Simulation summary

Task: estimate the PET-MAD-S 1.6 (machine-learned potential) result for zinc-blende AlAs (uniaxial [001] strain of -1%).
Answer: energy relative to the unstrained structure 0.464 meV/atom and uniaxial stress σ (positive in tension) -0.669 GPa

Task: estimate the r2SCAN meta-GGA result for Sc1 Zn12 in C2/m.
Answer: D(E) averaged from about 0.4 eV below to about 0.4 eV above EF 0.218 states/eV per atom

Q: What does r2SCAN meta-GGA give for W2Cr7Os3C8 in P-6m2?
A: The mass per unit volume is 11.93 g/cm3, the energy relative to competing phases is 121 meV/atom, the cohesive energy of the solid is 6.20 eV atom⁻¹ and the electronic density of states at the Fermi level N(EF) is 0.37 per eV per atom.

Q: What does HSE06 hybrid DFT give for InHfF7 in Cmcm?
A: The computed minimum direct band gap is 7.49 eV.

Task: estimate the GGA-PBEsol result for C1 Ta1 W1 in P3m1.
Answer: ΘD (elastic) 463.8 K

Q: What does GGA-PBEsol give for Ge1 H1 Ni1 Sr1 in P4/nmm?
A: The ρph(300 K) along the most conductive axis is 39.74 μΩ cm, the ratio of the largest to the smallest principal resistivity is 8.16 and the resistivity of a square wire of width 8 nm at 300 K is 51.3 μΩ cm.

Task: estimate the r²SCAN+rVV10 result for Al3 F1 O4 in P-1.
Answer: mass per unit volume 3.83 g/cm3, energy relative to competing phases 26 meV/atom and cohesive energy of the solid 6.37 eV atom⁻¹

Q: What does HSE06 hybrid DFT give for Bi1 Cd1 Te3 Tl1 in P63mc?
A: The computed minimum direct band gap is 1.15 eV.

Q: What does r2SCAN meta-GGA give for Al6 Gd1 Yb1 in I4mm?
A: The mass per unit volume is 5.29 g/cm3, the energy relative to competing phases is 115 meV/atom, the cohesive energy of the solid is 3.75 eV atom⁻¹ and the electronic density of states at the Fermi level N(EF) is 0.53 per eV per atom.

Task: estimate the r²SCAN, against HSE06's band edges result for a missing thallium atom (VTl) in Al1 O2 Tl1 in R32.
Answer: donor ionisation energy (EC − ED) 3.41 eV, acceptor transition level relative to the valence band maximum 0.69 eV and depth of the defect's deepest level from the nearer band edge 0.69 eV

Q: What does PET-OMAD-S (machine-learned potential) give for Al4 As1 P3 in R3m?
A: The E_form is -0.53 eV atom⁻¹.

Task: estimate the PET-OMAD-S (machine-learned potential) result for Hg1 Se1 Te1 Zn1 in R3m.
Answer: single-crystal elastic constant C44 15.33 GPa, polycrystalline Poisson's ratio ν (Hill average) 0.348, longitudinal wave velocity of the polycrystalline aggregate 3.146 km/s, aggregate shear-wave velocity VS 1.519 km/s and ΘD (elastic) 166.8 K

Q: What does r2SCAN meta-GGA give for Sr2IrH5 in I4mm?
A: The mass per unit volume is 5.57 g/cm3, the energy relative to competing phases is -47 meV/atom and the cohesive energy of the solid is 3.50 eV atom⁻¹.
As measured, Sr2IrH5 (fluorite-type metal lattice, Fm-3m) has a density of 5.46 g/cm³.

Task: estimate the r²SCAN+U fit to orders, Monte Carlo result for cubic RbNiF3.
Answer: antiferromagnetic ordering temperature T_N by total-energy mapping 169 K

Q: What does HSE06@PBE give for an atomically thin sheet of Mo1 S5 Se1 W2 (uniaxially strained by -0.5% along a shortest lattice vector)?
A: The computed minimum direct energy gap is 2.318 eV.

Task: estimate the r²SCAN+U result for Co3 O4 Zn1 in P63mc.
Answer: maximum local magnetic moment 2.48 μB, net magnetization 0.00 T and E(lowest non-FM order) − E(FM) -38 meV per magnetic atom

Task: estimate the GGA-PBE result for N2 Sr2 Zn1 in I4/mmm (constrained to the Ca2ZnN2 lattice).
Answer: hole effective mass (harmonic mean over directions) 0.624 m_e

Q: What does r²SCAN+rVV10 give for Ba1 P2 Pt2 Sr1 in P-3m1 (wavelength: 544, thickness: 10)?
A: The minimum principal-axis plasma energy ħω_p,min is 1.12 eV, the energy width ΔE of the transparent range above the lowest plasmon resonance is 0.00 eV, the reflectivity R(λ = 544 nm) is 49 %, the negative of the ratio of the real to the imaginary part of the permittivity at 544 nm is 0.20, the L* value is 76 and the a* (redness/greenness) is 2.

Q: What does GGA-PBEsol give for dolomite CaMgC2O6 (-2% (0001) biaxial strain)?
A: The average volume per atom is 10.4 Å^3/atom.
When unstrained CaMgC2O6 (R-3) is measured, the volume is 10.69 Å³/atom (diffraction).

Task: estimate the PET-MAD-S 1.6 (machine-learned potential) result for C2 Si1 Zr1 in Cm.
Answer: E_form -0.15 eV atom⁻¹

Task: estimate the r2SCAN meta-GGA result for Sn3 Sr1 Te4 in Pm-3m.
Answer: E_form -0.68 eV atom⁻¹

Task: estimate the r2SCAN meta-GGA result for Hf1 N4 Ti1 Zr2 in P4/mmm.
Answer: average volume per atom 11.4 Å^3/atom

Q: What does HSE06 hybrid DFT give for Li1 Sb1 Se2 Zn3 in Imm2?
A: The magnetic moment is 0.00 Bohr magnetons per atom.

Task: estimate the r2SCAN meta-GGA result for O5 Sb4 in P3m1.
Answer: E_form -1.26 eV atom⁻¹